Task: estimate the r2SCAN result for K$_2$Ba$_2$SCl$_4$ (P2$_1$/m).
Answer: magnetic moment per atom 0.00 μB/atom

Task: estimate the r2SCAN+rVV10 result for TlCu$_2$Br$_2$Cl (Cmcm).
Answer: calculated E$_g$^dir 2.16 eV and calculated energy gap including spin-orbit interaction 1.85 eV

Q: What does r2SCAN give for dicalcium cuprate (Immm)?
A: The elastic stiffness C44 is 112 GPa, the elastic stiffness C55 is 48.2 GPa and the elastic stiffness C66 is 43.0 GPa.

Q: What does HSE06 give for CsTe$_2$O$_6$ (R$\bar{3}$m)?
A: The calculated band-gap energy is 1.53 eV.
Measurements on it find a band gap of 1.36 eV (powder, diffuse reflectance).

Task: estimate the r2SCAN+rVV10 shifted to the HSE06 gap result for Rb$_3$AgI$_2$ (I4/mmm).
Answer: n(E ⊥ c) at 589 nm 2.44 and c-axis refractive index at 589 nm 2.05

Q: What does r2SCAN give for Sr$_4$Cu$_2$WMoO$_{12}$ (P4/m)?
A: The bulk modulus divided by modulus of rigidity is 2.35, the compressional wave velocity is 5.89 km s⁻¹, the shear-wave speed c$_s$ is 3.07 km s⁻¹, the mean sound speed is 3.43 km s⁻¹, the θ$_D$ is 442 K and the κ$_{ph}$,min is 1.3 W/mK.

Q: What does HSE06 give for TlAuCl4 (C2/c)?
A: The calculated band-gap energy is 2.46 eV.

Q: What does r2SCAN+U give for manganese sulphate (Pmn2$_1$)?
A: The average QTAIM atomic volume of Mn is 10.6 Å3, the average QTAIM atomic volume of S is 3.4 Å3 and the average QTAIM atomic volume of O is 13.9 Å3.

Task: estimate the r2SCAN result for Pb2HgSn2S5 (R-3m).
Answer: volume per atom 24.6 Å^3/atom

Task: estimate the r2SCAN+rVV10 result for Rb$_3$AgSe$_2$ (R$\bar{3}$c).
Answer: volume per atom 38.6 Å^3/atom

Task: estimate the r2SCAN result for SrPd3Te (I4mm).
Answer: 450 nm reflectance 43 %, 550 nm reflectance 49 %, 633 nm reflectance 45 % and 650 nm reflectance 45 %

Task: estimate the MACE-MPA-0 (machine-learned potential) result for TiMnCo$_4$ (F$\bar{4}$3m).
Answer: volume per atom 12.3 Å^3/atom